Calculated properties

We ran BLYP on rhombohedral Bi2Te3 (remark: it relaxed far from the starting structure; from a calculation that gave no moduli) and found that its elastic constant C11 is 30.9 GPa, its elastic constant C12 is 6.6 GPa, its elastic constant C13 is 0.0 GPa, its elastic constant C33 is 0.3 GPa, its elastic constant C44 is 0.3 GPa and its elastic constant C66 is 12.1 GPa. In the lab, Bi2Te3 (R-3m) shows a C11 of 68.47 GPa (single crystal, 300 K, sound velocity), a C12 of 21.8 GPa (280 K, ultrasound), a C13 of 27 GPa (280 K, ultrasound), a C33 of 52 GPa (Brillouin scattering near the c axis), a C44 of 25 GPa (Brillouin scattering near the c axis) and a C66 of 23.35 GPa (single crystal, 300 K, sound velocity).